Computed values

## ZrHfC in No. 160
DFT-PBEsol results
calculated band gap: 0.0 eV

## zavaritskite (BiOF) in P4/nmm
DFT-HSE06 results
calculated least direct gap: 4.53 eV
observed: band gap = 3.64 eV (optical gap)

## ordered InP$_{0.75}$As$_{0.25}$ in No. 121
PET-OMAD-S (machine-learned potential) results
bulk modulus: 62 GPa

## BaAlGeH in P3m1
DFT-PBEsol results
shear modulus (Hill average): 40.01 GPa
Young's modulus (Hill average): 95.15 GPa
elastic constant C11: 129.7 GPa
elastic constant C12: 30.06 GPa
elastic constant C13: 25.92 GPa